Computed values

We ran PBE+D3 on zinc-blende ZnS in F-43m and found that its unit cell dimension a is 5.376 Å. When it is measured, a = 5.409 Å (zincblende, pure end member of linear composition fit). We ran HISS on orthorhombic PbSrO<sub>3</sub> in Pnma (on the r2SCAN structure) and found that its computed minimum direct energy gap is 1.70 eV. As measured, it has a band gap of 1.76 eV (optical). We ran LAK on RuZrSi in P-62m (+4.5% uniaxial strain along [11-20]) and found that its mean density of states in a window of roughly ±0.2 eV centred on E<sub>F</sub> is 0.456 states/eV per atom. When Nb3TeI7 in P63mc is calculated with r²SCAN+rVV10, the dE_g/dP is -4.1 meV/GPa, the computed dE_g/d ln V is 0.10 eV, the computed dE_g^dir/d ln V is 0.10 eV and the modulus of hydrostatic compression is 24.6 GPa. When IrSc<sub>3</sub> in Pnma is calculated with DFT-r2SCAN, the imaginary part of the interband dielectric function at 0.5 eV is 62, the imaginary part of the interband dielectric function at 0.75 eV is 41, the imaginary part of the interband dielectric function at 1 eV is 31, the imaginary part of the interband dielectric function at 1.25 eV is 22, the imaginary part of the interband dielectric function at 1.5 eV is 21 and the imaginary part of the interband dielectric function at 2 eV is 18. When Ti<sub>2</sub>AlN in contact with CdSe (10-10) is calculated with r²SCAN with HSE06 band edges (remark: this method failed a lab check: a barrier's change between two contacts on one III–V crystal; this method failed a lab check: a barrier's change between two nitrides or other such compounds on Si or Ge), the n-type Schottky barrier height is -0.13 eV and the p-type Schottky barrier height is 1.54 eV. We ran DFT-r2SCAN on Sn on Hf's site in amorphous HfO2 (mean over sites, Fermi level at the valence band's top, against grey Sn and hcp Hf) (remark: the same calculation in HSE06 failed its lab check; a learned potential made the glass) and found that its defect formation energy (q = +1) is 5.83 eV, its defect formation energy (q = 0) is 6.05 eV, its defect formation energy (q = -1) is 9.65 eV and its defect formation energy (q = -2) is 12.01 eV. We ran r²SCAN-L on a Fe substitutional on Si in A15 Cr<sub>3</sub>Si (25% Fe) and found that its mean density of states in a window of roughly ±0.4 eV centred on E<sub>F</sub> is 0.798 states/eV per atom, its DOS spin polarization near E<sub>F</sub> is 1.63 %, its total magnetic moment per cell is 3.154 Bohr magnetons and its largest local spin magnetic moment μ<sub>spin</sub> is 2.106 Bohr magnetons. When AgYBaSeS<sub>2</sub> in Cmcm is calculated with r²SCAN+rVV10, the electron effective mass m* is 0.79 m₀. We ran BEEF-vdW on BiSnCa<sub>2</sub> in P4/mmm and found that its volume per atom is 30.7 A^3/atom. We ran r²SCAN+rVV10 on Cu (111) (Fm-3m) covered by HoHg (111) (Pm-3m) and found that its work of separation (WoS) is 2.65 J/m², its shortest film–substrate distance is 2.62 Å and its contact potential is -0.815 eV. We ran rVV10 on ZrSPo in Pnma and found that its lowest zone-centre optic mode frequency (negative when imaginary) is 15.37 cm⁻¹.